DFT results

[r2SCAN+U] NaMnF3 [Pnma]: largest atomic moment = 4.25 μB, magnetisation = 0.00 T, lead of parallel spins over the best other order = -22.4 meV per magnetic atom
[r²SCAN] CdTe, (001)-plane biaxial strain: +2.4%: volume = 36 Å³/atom [measured: unstrained CdTe (F-43m): volume 34.01 Å³/atom (diffraction)]
[LDA] SnGeSeTe [Pm], sheet, 1 layer (remark: doubtful): cleavage energy = 0.5 J/m2
[r²SCAN] VF3 [P4_2/mnm, tetragonal]: magnetic moment = 0.0 μB/atom
[r2SCAN+D3(BJ)] trigonal Te, substitutional bismuth, sublattice concentration 1/27 (remark: doubtful: it includes the strain energy of another functional's geometry): substitution energy = -0.1 eV
[r2SCAN+rVV10] RbK2As7 [P1, triclinic]: calculated band gap = 1.7 eV
[HSE06] Hg3BeF4 [I-4, tetragonal]: calculated band gap = 2.6 eV
[PBEsol+DMFT at 600 K with a fixed double counting, paramagnetic] Co2RhSn [F-43m, cubic], double counting: fixed, kelvin: 600: paramagnet's gap by DMFT = 0.0 eV, paramagnet's largest lasting local moment along one axis by DMFT = 1.9 μB, largest instantaneous local moment along one axis by DMFT = 1.99 μB
[r²SCAN] chalcopyrite AgFeSe2 [I-42d]: formation energy = -0.3 eV/atom
[r2SCANh] In3AsSe3 [Amm2]: volume = 30 Å³/atom
[PBEsol] (100) ordered In0.5Al0.5N surface [Pna2_1, orthorhombic], 8.6 Å thin film: calculated band gap = 1.0 eV [measured: In0.5Al0.5N (alloy, wurtzite, P63mc): optical gap 2.56 eV (film, sputtered on sapphire, degenerate n-type 10^20-10^21 cm-3, Burstein-Moss shifted)]
[r²SCAN] KTlCl4 [I4_1/a, tetragonal]: electronic permittivity = 3.00
[PBEsol] Pt2Si [I4/mmm], +1.12% shear strain between [100] and [001]: density of states within about 0.2 eV of the Fermi level = 0.249 states/eV per atom, mean Fermi velocity = 10.52 10⁵ m/s, Drude plasma energy (mean over directions) = 7.270 eV, resistivity times mean free path, ρλ (mean over directions) = 10.69 10⁻¹⁶ Ω m², energy relative to the unstrained cell = 0.426 meV/atom, shear stress = 0.775 GPa
[r2SCAN] potassium-doped SnS containing 10 mol% SnSe, with a dopant concentration of 10^18.55 cm⁻³, after growth in 10^−1.5 bar of hydrogen at 400 °C and anion share 1 followed by annealing at 400 °C (remark: hydrogen from H2 or its compound with the anion, whichever gives it the lower chemical potential; an upper limit): log10 of the compensating charge per cm³ = 12
[PBEsol on HSE06 bands + spin-orbit coupling] rock-salt CaS [Fm-3m], -1.2% uniaxial strain along [001]: electron mobility at 300 K (mean over directions) = 83.08 cm²/(V s), electron mobility at 300 K (along the stress) = 78.30 cm²/(V s), electron mobility at 300 K (across the stress, on average) = 85.47 cm²/(V s)
[r²SCAN] NbMoO5 [P-1, triclinic]: density = 4.73 g/cm³, energy above competing phases = 41 meV/atom, cohesive energy = 6.21 eV/atom